Computed values

crystal, symmetry, functional, remark, result, experiment
orthorhombic BaCaNb₂B₈, Immm, PBEsol+DMFT, -, maximum long-time d-shell magnetic moment in the paramagnetic phase 0.000 μ_B; largest instantaneous d-electron local moment 1.667 μ_B; effective mass enhancement 1.023, -
BaNi3FeO8, C2/m, HSE06, -, largest unsigned sphere-projected magnetic moment among iron sites 4.03 μ_B; largest unsigned sphere-projected magnetic moment among nickel sites 0.88 μ_B; largest unsigned sphere-projected magnetic moment among oxygen sites 0.13 μ_B, -
V2Sb(PO4)3, C2/c, r2SCAN+U, -, calculated bandgap energy 1.6 eV, -
Fe2Co, P-3m1, r²SCAN, -, heat of formation -0.1 eV per atom, -
hexagonal In₂BP₃O₁₂, P6₃/m, vdW-DF3-opt2, -, lattice constant a 8.185 angstrom; length of lattice vector c 7.810 angstrom, "a = 8.17, c = 7.737 Å (293 K, diffraction)"
MnCoAl5, P4/mmm, r²SCAN, -, ε1 at 633 nm -0.60; ε2 at 633 nm 21, -
"non-crystalline Si–Al–Sr–O (26 at.% Si, 5.3 at.% Al, 4.3 at.% Sr and 64.3 at.% O)", -, r2SCAN+rVV10, a learned potential made the glass, specific heat capacity in the harmonic approximation at 500 K 0.873 J/g·K; specific heat capacity in the harmonic approximation at 600 K 0.927 J/g·K, -
tetragonal Mg₃Si₂, P4₃2₁2, r²SCAN, -, mean net atomic charge of Mg from Bader analysis 1.54 e; mean net atomic charge of Si from Bader analysis -2.31 e, -